Computed values

With r2SCAN meta-GGA, we obtain for orthorhombic barium metasilicate a calculated lowest direct bandgap of 5.48 eV. With HSE06 hybrid DFT, we obtain for Cl6GdIn (C2) a calculated lowest direct bandgap of 4.90 eV. Calculations on terbium metaborate (C2/c) with HSE06 hybrid DFT (remark: 4f levels left out) yield a calculated lowest direct bandgap of 7.69 eV. With r2SCAN meta-GGA, we obtain for F6Ra2Sr (Immm) a calculated lowest direct bandgap of 6.70 eV and a calculated electronic band gap Eg with SOC included of 6.55 eV. With HSE06+D3, we obtain for rock salt calcium telluride (Fm-3m) a calculated lowest direct bandgap of 3.43 eV, a calculated electronic band gap Eg with SOC included of 1.81 eV, a crystal density of 4.58 g/cm^3 and a decomposition energy ΔEd (compound minus competing phases) of -968 meV/atom. When it is measured, the optical gap is 4.1 eV and the density is 4.33 g/cm³ (B1). With r2SCAN meta-GGA, we obtain for NiOsSb2Ti2 (I-42d) a calculated lowest direct bandgap of 0.72 eV and a calculated electronic band gap Eg with SOC included of 0.46 eV. With HSE06 hybrid DFT, we obtain for Bi3Ga5O12 (Pm) a calculated lowest direct bandgap of 3.28 eV. With HSE06 hybrid DFT, we obtain for Ca5Si6O17·5H2O (Cm) a calculated lowest direct bandgap of 6.23 eV.